AlBN2 [P-4m2] | GGA-PBEsol | lowest q = 0 optical phonon frequency ν_opt (minus sign if imaginary) 230.7 1/cm | orientation-averaged phonon thermal conductivity at 300 K 131.7 W m-1 K-1 | κL (⊥ c, 300 K) 152.0 W m-1 K-1 | κL along the c axis at 300 K 91.13 W m-1 K-1 | mean phonon thermal conductivity κph at 300 K, excluding phonon-isotope scattering 135.2 W m-1 K-1
HgIn2O4 [Fd-3m], carriers: holes | HSE | hole mass mh along the lowest-mass direction with the HSE06 hybrid functional 4.57 m_e | largest eigenvalue of the HSE06 hole effective mass tensor 4.57 m_e | assured HSE06 hole DOS effective mass 9.46 m_e | HSE06 hole complexity factor 4.0 | assured hole Fermi surface complexity factor (HSE06) 3.7 | minimum same-k energy spacing between the topmost valence band and the next near the valence band maximum in HSE06 0.00 eV
Ag3P2O7 [Imma] | HSE | computed direct gap Eg^dir 1.27 eV
BaUNbO6 [P-31c] | r2SCAN+U shifted to the HSE06 gap | long-wavelength index of refraction 1.98 | high-frequency dielectric constant 3.92 | optical constant n at 589 nm 2.03 | zero-frequency electronic birefringence Δn(0) 0.162 | birefringence Δn at 589 nm 0.181 | Abbe coefficient 29
10H-SiC [P3m1] | MEAM (force field) | volume 10.4 A^3/atom; vs expt.: volume 10.34 Å³/atom (diffraction)
tetragonal Ti5Te4(100)/monoclinic MgWO4(110) Schottky contact | r2SCAN+rVV10 with HSE06 band edges (remark: this method failed a lab check: a barrier's change between two metals on one substrate) | n-SBH 0.363 eV | p-SBH 4.45 eV
Ba2Sr2Bi2Se [I4/mmm] | r2SCAN+rVV10 | mean Bader effective charge QB of Ba 1.34 e | mean Bader effective charge QB of Sr 1.39 e | mean Bader effective charge QB of Bi -1.97 e | mean Bader effective charge QB of Se -1.51 e
Sr6P3N [R-3], at a temperature of 600 K | r2SCAN+rVV10 | third- to second-order force ratio F3/F2 in percent at classical thermal displacements 25 | 4ph percentage of the scattering rate of heat-carrying modes 12 | wave-like tunneling share of κL in percent 22
LaTiSiO5 [C2/c] | HSE | computed direct gap Eg^dir 3.01 eV
Sc8Si3Te4Se [R-3m], neutral silicon self-interstitial (Si_{i}), calculated in a cell of 32 atoms | BEEF-vdW | mean density of states in a window of roughly ±0.4 eV centred on EF 0.439 states/eV per atom
La3Pt7Si4 [C2/m] | r²SCAN | formation energy from the elements -1.07 eV atom⁻¹
CuWS4 [P2/c], under 4 GPa | r2SCAN+SOC | mean density of states in a window of roughly ±0.4 eV centred on EF 0.463 states/eV per atom